Simulation summary

VNbN$_{2}$ (space group P$\bar{6}$m2, #187); PET-OMAD-S (machine-learned potential); entropy at 298.15 K 54.24 J/(mol K)
rock-salt potassium bromide (KBr) (space group Fm$\bar{3}$m, #225); DFT (PBEsol); mean linear thermal expansion coefficient at 300 K 39.82 10⁻⁶/K; mean Grüneisen parameter at 300 K 1.603; heat capacity at constant pressure at 300 K 51.86 J/(mol K); entropy at 298.15 K 96.30 J/(mol K); vs measured: linear thermal expansion coefficient 40 10⁻⁶/K (NaCl type), Grüneisen parameter 1.47 (high-temperature harmonic limit, corrected to fixed volume, thermal expansion and bulk modulus), heat capacity 52.3 J/(mol K) (298 K), standard entropy 95.9 J/(mol K) (cubic, 298 K)
Ag$_{4}$Pd$_{7}$Ge$_{6}$ (space group Im$\bar{3}$m, #229); a learned potential, quasi-harmonic to first order, at constant pressure, on a structure that the potential relaxed and DFT didn't; heat capacity at constant pressure at 300 K by a learned potential 422 J/(mol K)
Al$_{2}$CuAg (space group P$\bar{6}$m2, #187); DFT (PBEsol); lowest optical phonon at the zone centre (negative if imaginary) 72.63 cm⁻¹; mean linear thermal expansion coefficient at 300 K 18.07 10⁻⁶/K; thermal expansion coefficient across the c axis at 300 K 22.27 10⁻⁶/K; thermal expansion coefficient along the c axis at 300 K 9.672 10⁻⁶/K; mean Grüneisen parameter at 300 K 2.338; heat capacity at constant pressure at 300 K 97.20 J/(mol K)
GaAlSb2 (space group I-42d); DFT (PBEsol); lowest optical phonon at the zone centre (negative if imaginary) 54.71 cm⁻¹; mean linear thermal expansion coefficient at 300 K 4.647 10⁻⁶/K; mean Grüneisen parameter at 300 K 0.550; heat capacity at constant pressure at 300 K 93.36 J/(mol K); entropy at 298.15 K 144.92 J/(mol K)
zinc-blende gallium mononitride (GaN); DFT (PBEsol); mean linear thermal expansion coefficient at 300 K 3.858 10⁻⁶/K; mean Grüneisen parameter at 300 K 0.840; heat capacity at constant pressure at 300 K 35.60 J/(mol K); entropy at 298.15 K 32.90 J/(mol K); vs measured: GaN (P63mc): linear thermal expansion coefficient 5.6 10⁻⁶/K (single crystal, substrate), heat capacity 35.4 J/(mol K) (single crystal, 298 K, DSC), standard entropy 36.5 J/(mol K) (powder, 298 K, heat-capacity calorimetry)
rock-salt rubidium iodide (RbI); DFT (PBEsol); mean linear thermal expansion coefficient at 300 K 41.73 10⁻⁶/K; mean Grüneisen parameter at 300 K 1.632; heat capacity at constant pressure at 300 K 52.58 J/(mol K); entropy at 298.15 K 118.20 J/(mol K); vs measured: linear thermal expansion coefficient 39 10⁻⁶/K (rocksalt, 293 K), Grüneisen parameter 1.51 (NaCl structure, 298 K, thermodynamic), heat capacity 53.2 J/(mol K) (298 K), standard entropy 118 J/(mol K) (298.15 K, evaluated compilation)
rock-salt LiBr (space group Fm-3m); PET-OMAD-S (machine-learned potential); mean linear thermal expansion coefficient at 300 K 38.47 10⁻⁶/K; mean Grüneisen parameter at 300 K 1.738; heat capacity at constant pressure at 300 K 49.98 J/(mol K); entropy at 298.15 K 72.66 J/(mol K); vs measured: linear thermal expansion coefficient 50 10⁻⁶/K (NaCl type), Grüneisen parameter 1.88 (NaCl structure, 298 K, thermodynamic), heat capacity 48.91 J/(mol K) (298 K), standard entropy 74.3 J/(mol K) (298 K)
KF (space group Fm-3m), at 15 GPa; PET-OMAD-S (machine-learned potential); mean linear thermal expansion coefficient at 300 K 5.515 10⁻⁶/K; mean Grüneisen parameter at 300 K 0.638; heat capacity at constant pressure at 300 K 44.60 J/(mol K); entropy at 298.15 K 52.86 J/(mol K); vs measured: KF (Fm-3m) at ambient pressure: linear thermal expansion coefficient 34.8 10⁻⁶/K (300 K), Grüneisen parameter 1.45 (298.15 K, thermodynamic), heat capacity 48.6 J/(mol K), standard entropy 66.6 J/(mol K) (298 K)
GdLiO$_{2}$ (space group Cmc2$_{1}$, #36); a learned potential, harmonic, on a structure that the potential relaxed and DFT didn't; ratio of the lowest phonon gap's upper edge to its lower (1 if there is no gap) by a learned potential 1; zero-point energy by a learned potential 65.9 meV per atom; vibrational entropy at 298 K by a learned potential 77.2 J/(mol K)
anatase titanium(IV) oxide (TiO2) (space group I4$_{1}$/amd, #141), under 5 GPa pressure; DFT (PBEsol); lowest optical phonon at the zone centre (negative if imaginary) 151.1 cm⁻¹; mean linear thermal expansion coefficient at 300 K 4.033 10⁻⁶/K; mean Grüneisen parameter at 300 K 0.831; heat capacity at constant pressure at 300 K 55.20 J/(mol K); entropy at 298.15 K 50.55 J/(mol K); vs measured: TiO2 (anatase, I41/amd) at ambient pressure: linear thermal expansion coefficient 10.2 10⁻⁶/K (polycrystal), heat capacity 56.7 J/(mol K) (298 K), standard entropy 49.9 J/(mol K) (298 K); TiO2 (rutile, P42/mnm) at ambient pressure: Grüneisen parameter 1.721 (298 K, thermal, from Hill average bulk modulus, ultrasonic pulse)
LaLi$_{2}$Se$_{2}$I (space group P$\bar{3}$m1, #164); PBEsol, quasi-harmonic to first order, at constant pressure, with the electrons' part, if any; heat capacity at constant pressure at 300 K by PBEsol 153.0 J/(mol K)
AlB2-type hafnium diboride (HfB2) (space group P6/mmm, #191), under 10 GPa pressure; DFT (LDA); entropy at 298.15 K 38.94 J/(mol K); vs measured: HfB2 (hexagonal, P6/mmm) at ambient pressure: standard entropy 42.9 J/(mol K) (298 K)
InNaSe$_{2}$ (space group R$\bar{3}$m, #166); PET-OMAD-S (machine-learned potential); lowest optical phonon at the zone centre (negative if imaginary) 92.90 cm⁻¹; mean linear thermal expansion coefficient at 300 K 19.16 10⁻⁶/K; thermal expansion coefficient across the c axis at 300 K 18.75 10⁻⁶/K; thermal expansion coefficient along the c axis at 300 K 19.99 10⁻⁶/K; mean Grüneisen parameter at 300 K 1.345; heat capacity at constant pressure at 300 K 98.92 J/(mol K)
SnZrS$_{4}$ (space group I$\bar{4}$, #82); DFT (PBEsol); lowest optical phonon at the zone centre (negative if imaginary) 59.11 cm⁻¹; mean electronic relative permittivity 6.138; mean linear thermal expansion coefficient at 300 K 24.36 10⁻⁶/K; mean Grüneisen parameter at 300 K 0.439; heat capacity at constant pressure at 300 K 136.98 J/(mol K); entropy at 298.15 K 216.96 J/(mol K)
RhThGe (space group I4$_{1}$md, #109); r2SCAN, harmonic, at constant volume; harmonic heat capacity at 298 K by r2SCAN 72.3 J/(mol K)